[DFT (r2SCAN)] lanthanum silver oxysulfide (LaAgOS) (space group P4/nmm): bulk elastic modulus = 80 GPa
[DFT (PBEsol)] AlGa2InSb4 (space group Cm): lowest Γ-point phonon frequency excluding acoustic modes (imaginary reported as negative) = 35.64 cm⁻¹
[DFT (PBEsol)] Pd2NiTi3Ge3 (space group Amm2): lowest Γ-point phonon frequency excluding acoustic modes (imaginary reported as negative) = 88.63 cm⁻¹
[DFT (r2SCAN)] SnCdAg2S4 (space group I-42m): lowest Γ-point phonon frequency excluding acoustic modes (imaginary reported as negative) = 35.60 cm⁻¹, isotropic average of the lattice thermal conductivity tensor at room temperature = 0.948 W m⁻¹ K⁻¹, κ_L (⊥ c, 300 K) = 1.063 W m⁻¹ K⁻¹, κ_ph ∥ c at room temperature = 0.716 W m⁻¹ K⁻¹, average lattice thermal conductivity of the isotopically pure crystal at room temperature = 0.952 W m⁻¹ K⁻¹
[DFT (PBEsol)] NbTa2Sb (space group P4_2/mmc): theoretical E_g = 0.00 eV
[DFT (r2SCAN)] Co2MnV (space group Fm-3m): Bader partial charge averaged over V sites = 1.03 e, Bader partial charge averaged over Mn sites = 0.37 e, Bader partial charge averaged over Co sites = -0.70 e
[DFT (r2SCAN)] SmCuC2N4 (space group R-3m): enthalpy of formation = -0.41 eV/atom
[revPBE] cubic aluminum nitride (space group F-43m): mean atomic volume = 10.8 Å3/atom [experiment: AlN (P63mc): volume = 10.43 Å³/atom (diffraction)]
[r2SCAN+SOC] Al4P6S18 (space group C2), electron transport: (PF/τ)_max (300 K) = 12 ×10¹⁰ W/(m K² s), (PF/τ)_max (600 K) = 29 ×10¹⁰ W/(m K² s), (PF/τ)_max (900 K) = 42 ×10¹⁰ W/(m K² s)
[r2SCAN+rVV10] Fm-3m Rh2P(111) on Pnma Pt3Ge2(100): work of separation = 3.00 J m⁻², shortest nearest-neighbour distance across the interface = 2.51 Å, Φ(film) − Φ(substrate) = -0.40 eV
[DFT (r2SCAN)] In2HfS3 (space group P21/m), (10-1) surface: E_vac − E_VBM = 4.93 eV
[r2SCAN+rVV10] monolayer WSeTe stacked on monolayer Mo0.75W0.25Te2: E_b = 17.36 meV/Å^2, interlayer distance = 3.918 Å, interface dipole potential step = -0.057 eV
[r2SCAN shifted to the HSE06 gap] Ca2TiO4 (space group P21/c): principal refractive index at 589 nm (axis inclined 9° to c) = 1.88, refractive index at 589 nm for light polarized almost perpendicular to the bc plane = 1.92, RI at 589 nm (along b) = 1.94
[r2SCAN+U+rVV10] CuSr2O2Br2 (space group I4/mmm): V_zz(Br) = 1.12 ×10²¹ V/m², η_Q(Br) = 0.00, size of the Br NMR quadrupolar coupling C_Q = 8.38 MHz, highest Br NQR frequency = 4.19 MHz
[DFT (r2SCAN)] BiK2IO6 (space group Fm-3m): minimum iodine–oxygen bond distance d_min = 1.89 Å, minimum bismuth–oxygen bond distance d_min = 2.30 Å, minimum potassium–oxygen bond distance d_min = 2.97 Å
[WC] Nb18SeS17 (space group R3m): DOS within ~0.4 eV of E_F = 0.614 states/eV per atom
[r2SCAN+rVV10] C6H22N4O16P4Zn4 (space group P-1): elastic modulus c24 = -3.6 GPa, elastic modulus c25 = -1.8 GPa, elastic modulus c26 = 5.5 GPa, elastic modulus c34 = 16.8 GPa, elastic modulus c35 = 5.4 GPa, elastic modulus c36 = -2.0 GPa
[r2SCAN+rVV10 with HSE06 band edges] SnBaS3 (space group Pnma), antisite S on the Sn sublattice, growth conditions giving the lowest defect formation energy (remark: further charges may be stable): defect formation enthalpy with the Fermi energy at midgap = 1.49 eV
[B3PW91] ScCu4Ga3O8 (space group P2/m), neutral O vacancy (site 3 of 4), 32-atom cell: theoretical largest energy gap near the Fermi level = 2.973 eV, theoretical gap between the highest occupied and lowest unoccupied levels = 2.973 eV
[r2SCAN+U] MoNaRb2F6 (space group Fm-3m): on-site magnetic moment m_Mo = 1.74 μB, on-site magnetic moment m_F = 0.03 μB
[hybrid DFT (HSE06)] BaSrSnSe4 (space group Ama2), (010) surface, ending in half a plane of Ba over Se, from the bulk band edges: E_vac − E_VBM = 4.85 eV
[DFT (r2SCAN)] Ru4NdB4 (space group I4_1/acd): average interband dielectric loss factor ε″ over the 800–2500 nm band = 30
[r2SCAN+rVV10] Cs2PoO3 (space group P-3): electron density-of-states effective mass = 1.8 mₑ, conduction band effective density of states N_c at room temperature = 6.1e+19 per cm³, energy separation to the next conduction band = 0.57 eV, effective mass (holes) = 3.5 mₑ, density of states effective mass of holes = 3.6 mₑ, effective density of states in the valence band at room temperature = 1.7e+20 per cm³
[DFT (r2SCAN)] GaInLa2O6 (space group P2_1/c): modulus of rigidity = 71.7 GPa, elastic modulus = 188 GPa, transverse contraction ratio = 0.31, density = 7.15 g cm⁻³, bulk modulus B = 168 GPa, universal anisotropic index = 0.17